DFT results

According to r2SCAN+rVV10, KNaNbOF₅ (space group P4/nmm) has an atomic volume of 16.2 Å³ per atom. Experiment gives KNaNbOF5 (Pna21) a volume of 15.75 Å³/atom (153 K, diffraction).
According to r2SCAN+rVV10, GaSi₃P₄ (space group P4₃32) has an E_f of -0.16 eV/atom.
According to r2SCAN+rVV10, CsAgO (space group I4/mmm) has a highest zone-centre vibrational wavenumber excluding the longitudinal-optical (LO) shift of 504 cm⁻¹, a strongest Raman mode frequency of 87 cm⁻¹, a scattering efficiency S of the strongest band at Raman shifts above 50 cm⁻¹ of 287.9 10⁻⁹ per cm and steradian, a total Raman efficiency S_tot for shifts above 50 cm⁻¹ without LO lines of 645.2 10⁻⁹ per cm and steradian and an area of the dominant Raman line normalised to that of the whole spectrum of 45 %.
According to r2SCAN+U, BeFe₂(TeO₃)₄ (space group Cc) has a bulk modulus K of 35 GPa.
According to the Hubbard-I limit (on PBEsol, with multiplets scaled to measurement), SmAu2In (space group Fm-3m) has an E(empty 4f) − EF of 1.08 eV and a Hubbard-I lanthanide valency of 3.
According to r2SCAN meta-GGA, ScZr₂Co₃ (space group P3̄m1) has a largest site-resolved magnetic moment of 1.40 μB, a spontaneous magnetization of 0.26 T, a spin polarization ratio at the Fermi energy (absolute value) of 57 % and an energy of the lowest non-ferromagnetic order relative to the ferromagnetic state of 85 meV per magnetic atom.
At the PET-OMat-S (machine-learned potential) level, dolomite CaMgC₂O₆ (-2% biaxial strain parallel to (0001)) shows a κl,avg (300 K) of 6.650 W/m·K, a phonon thermal conductivity perpendicular to the c-axis at 300 K of 7.050 W/m·K, a c-axis κ_lat at 300 K of 5.850 W/m·K and an average lattice thermal conductivity of the isotopically pure crystal at 300 K of 6.693 W/m·K. In the lab, unstrained CaMgC2O6 (dolomite, R-3) shows a thermal conductivity of 5.5 W/(m K), a thermal conductivity of 4.7 W/(m K) (single crystal, in the basal plane, 298 K) and a thermal conductivity of 4.3 W/(m K) (single crystal, along c, 298 K).
At the r2SCAN+rVV10 level, kalsilite (KAlSiO₄) (space group P6₃) shows a magnetic moment per atom of 0.00 μB/atom.
According to PET-OMAD-S (machine-learned potential), Zr₂VCN₂ (space group I4mm) has a lowest Γ-point phonon frequency excluding acoustic modes (imaginary reported as negative) of 97.98 cm⁻¹.
At the r2SCAN meta-GGA level, TiRe4OsN2 (space group P-6m2) shows a crystallographic density Dx of 17.38 g/cm³, a decomposition energy (negative if stable) of 46 meV per atom, a cohesion energy of 7.09 eV/atom and a D(EF) of 0.40 per eV per atom.
At the DFT (PBE) level, PuNi3-type YIr₃ shows a magnetic moment per atom of 0.00 μB/atom.
According to r2SCAN+rVV10, Rb₃As₇ (space group P1̄) has a crystallographic density Dx of 3.76 g/cm³ and a cohesion energy of 2.84 eV/atom.